First-principles data

r²SCAN, for the best-conducting or the mean polarisation gives Ca9Bi3N2 (P-3m1) (remark: above a zero of ε1 at 0.92 eV that is too damped to count) an Epl of the lowest plasmon mode (best-conducting or average polarization) of 12.06 eV.
r²SCAN+rVV10 predicts that K4La10Te11 (P-3m1, #164) (non-spin-polarized) has an average volume per atom of 39 Å3/atom.
r2SCAN gives As on Si's site next to Se on Si's site in diamond cubic Si (Fd-3m) an Eb (> 0 is attractive) for As_Si⁺ + Se_Si⁰ -> (As_Si–Se_Si)⁺ of 0.60 eV.
r2SCAN predicts that TiPd4Zn2Sn (P4/mmm, #123) has a width of the hyperbolic region of 0.00 eV and an avg. Im ε_inter for λ from 800 to 2500 nm of 25.
r²SCAN+U predicts that tavorite lithium iron hydroxyphosphate has a Li-projected mean phonon frequency of 356 1/cm, a Fe-projected mean phonon frequency of 252 1/cm, a H-projected mean phonon frequency of 1702 1/cm, a P-projected mean phonon frequency of 640 1/cm and an O-projected mean phonon frequency of 498 1/cm.
r2SCAN gives Sr2Cu2Sn3 (Cmcm) a 450 nm reflectance of 51 %, a 550 nm reflectance of 54 %, a 633 nm reflectance of 50 % and a 650 nm reflectance of 49 %.
r2SCAN gives a neutral Y vacancy in orthorhombic YF3 (Pnma) (Y-rich) an E_form of 21.1 eV.
PBEsol predicts that BaAg2HfSeS3 (P1, #1) has a density of 5.942 g/cm³, an average nearest-neighbour interatomic distance of 2.521 Å, a lattice constant a of 6.374 Å, a lattice constant b of 6.409 Å, a c lattice constant of 6.421 Å and an average distance between Se and its 2 nearest neighbours of 2.522 Å.
r2SCAN gives CeCuS2 (P21/c) (at 300 K) a phonon frequency below which 50% of the heat is carried of 36 1/cm and a phonon frequency below which 90% of the heat is carried of 122 1/cm.
r²SCAN + SOC predicts that BaAuTeF (P4/nmm) (remark: The undoped crystal's own electrons and holes change the coefficient by 10 μV/K or more up to 10¹⁸ per cm³ at 900 K, and the second set's often at heavier doping and lower temperature too. Those values hang on the gap, and on giving electrons and holes the same relaxation time. r2SCAN usually makes a gap too narrow. HSE06 gives these bands a gap of 1.33 eV) has an undoped thermopower S at 600 K with relaxation time inversely proportional to the DOS of -489 μV K⁻¹ and an undoped thermopower S at 900 K with relaxation time inversely proportional to the DOS of -354 μV K⁻¹.
r2SCAN gives Cu2PtO5 (C2/c, #15) an elastic constant C11 of 238 GPa, an elastic constant C12 of 127 GPa, an elastic constant C13 of 136 GPa, an elastic constant C22 of 315 GPa, an elastic constant C23 of 137 GPa and an elastic constant C33 of 311 GPa.
r2SCAN predicts that Hg2AsP2Cl (C2/c, #15) has a mean Hg Bader volume of 24.2 Å^3, a mean As Bader volume of 21.3 Å^3, a mean P Bader volume of 21.1 Å^3 and a mean Cl Bader volume of 28.9 Å^3.
r²SCAN with HSE06 band edges gives an Al interstitial in Ba3AlF9 (Pnma, #62) (remark: further charges may be stable) a (2−/3−) defect level above the top of the valence band of 7.42 eV and a (2−/3−) defect level below the bottom of the conduction band of 1.53 eV.
r2SCAN gives a neutral N monovacancy (site 1 of 4) in YSc4AlN6 (C2/m, #12) (36-atom cell, μi = μi(pure element)) an E_form of 3.6 eV.
r2SCAN gives Sr2PtCu2 (Immm) a CIELAB lightness L* of 72, an a* coordinate in CIELAB color space of 3, a CIE b* of 0.00 and a C* (CIELAB color) of 3.
r²SCAN+U gives VP2O7 (P21/c, #14) a magnetic moment of 0.0 μ_B/atom.
r2SCAN predicts that LaFe2Al3 (Cmcm, #63) has a logarithmic volume derivative of the magnetic moment of 1.27 and a bulk modulus −V(∂P/∂V) of 78.2 GPa.
PBEsol gives ordered Mg0.4Zn0.6S0.6Te0.4 (R3m, #160) an average volume per atom of 24 Å3/atom.
rVV10 predicts that Ba3Ta2Se9 (P21/c, #14) has a formation energy of -1.3 eV atom⁻¹.
r2SCAN predicts that a small electron polaron in ScSe2 (C2/m, #12) (remark: no self-trapped carrier was found) has a self-trapping energy of 0.00 eV.
r²SCAN+rVV10 predicts that cubic germanium (110) covered by orthorhombic gadolinium scandate (001) has a work of separation per unit area of 1.56 J m⁻², a closest atomic contact across the interface of 1.93 Å and an interface dipole potential step ΔV of -1.40 eV.
r2SCAN predicts that Ba2CaMoO6 (C2/m, #12) has an average volume per atom of 15 Å3/atom. In the lab, Ba2CaMoO6 (Fm-3m) shows a volume of 14.71 Å³/atom (diffraction).
r²SCAN shifted to the HSE06 gap predicts that BaGaTaO5 (C2/c, #15) has a long-wavelength refractive index of 1.94, an optical permittivity ε_opt of 3.77, a refractive index n (λ = 589 nm) of 1.98, a long-wavelength birefringence of 0.026, a Δn at 589 nm of 0.029 and a νd of 35.
r²SCAN-L predicts that Sr2SSe (R-3m) has an average volume per atom of 29 Å3/atom.
r2SCAN predicts that Ba2La3Ti3NbO15 (P3c1) has an average electron effective mass of 3.60 m₀.
r²SCAN+U gives AgNiGaF6 (P-31c, #163) (300 K) a median speed of the phonons responsible for heat conduction along the easiest heat-flow direction of 1.5 km s⁻¹ and a median τ of heat-carrying phonons along the κ_max direction of 4.1 ps.
PET-OMat-S+D3(BJ) (machine-learned potential) gives tungsten hexachloride (P-31m, #162) an average volume per atom of 26 Å3/atom. In experiments on WCl6 (R-3), the volume is 25.50 Å³/atom (diffraction).
r2SCAN gives Ca5Ag2In (I4/mcm) a width of the hyperbolic region of 0.00 eV and an avg. Im ε_inter for λ from 800 to 2500 nm of 37.
r2SCAN predicts that Sc3AuZn2 (P4/mmm) has an electric field gradient (EFG) Vzz at zinc nuclei of 0.80 ×10²¹ V/m², an EFG asymmetry parameter η at the Zn site of 0.00, a magnitude of CQ(Zn) of 2.37 MHz and a highest-frequency Zn NQR line of 0.710 MHz.
r2SCAN gives YCoIr (Imma) an electric field gradient (EFG) Vzz at yttrium nuclei of -0.54 ×10²¹ V/m², an electric field gradient (EFG) Vzz at cobalt nuclei of -3.78 ×10²¹ V/m², a magnitude of CQ(Co) of 38.4 MHz and a highest-frequency Co NQR line of 7.99 MHz.
r²SCAN+rVV10 with HSE06 band edges predicts that the cubic copper vanadium selenide (110)/hexagonal molybdenum disulfide (0001) interface has a valence band offset ΔEv (positive if lower in MoS2) of 0.796 eV and a conduction band offset ΔEc (positive if lower in MoS2) of 1.05 eV.
r²SCAN+rVV10 gives Sr2Y2Bi2P (I4/mmm) an elastic constant C11 of 116 GPa, an elastic constant C12 of 13.6 GPa, an elastic constant C13 of 13.4 GPa, an elastic constant C33 of 97.0 GPa, an elastic constant C44 of 14.8 GPa and an elastic constant C66 of 21.8 GPa.